Simulation summary

LiMoO$_{2}$ in R$\bar{3}$m by r²SCAN+U → saturation magnetic polarisation J$_{s}$ 0.00 T, energy of the lowest non-ferromagnetic order relative to the ferromagnetic state -229 meV per magnetic atom
tetragonal spinel trimanganese tetraoxide by r²SCAN+U → saturation magnetic polarisation J$_{s}$ 0.00 T, energy of the lowest non-ferromagnetic order relative to the ferromagnetic state -44 meV per magnetic atom [experiment: saturation magnetisation = 0.274 T (body-centred tetragonal, 0 K)]
Ac$_{2}$MnO$_{6}$Pd in R$\bar{3}$ by r²SCAN+U → saturation magnetic polarisation J$_{s}$ 0.00 T
delafossite cuprous ferrite in R$\bar{3}$m by r²SCAN+U → saturation magnetic polarisation J$_{s}$ 0.00 T, energy of the lowest non-ferromagnetic order relative to the ferromagnetic state -10 meV per magnetic atom [experiment: saturation moment per atom = 1.25 μB (delafossite, rhombohedral, powder, in a saturating field, 8 K, pulsed-field magnetization)]
iron(III) oxide in Pmn2$_{1}$ by r²SCAN+U → saturation magnetic polarisation J$_{s}$ 0.00 T, energy of the lowest non-ferromagnetic order relative to the ferromagnetic state -184 meV per magnetic atom [experiment: Fe2O3 (γ, spinel, Fd-3m): saturation magnetisation = 0.5 T]
NiO$_{3}$Tc in R3 by r²SCAN+U → saturation magnetic polarisation J$_{s}$ 0.00 T
Br$_{3}$CrTeV in Pmc2$_{1}$ by r²SCAN+U+rVV10 → saturation magnetic polarisation J$_{s}$ 0.45 T, energy of the lowest non-ferromagnetic order relative to the ferromagnetic state 17 meV per magnetic atom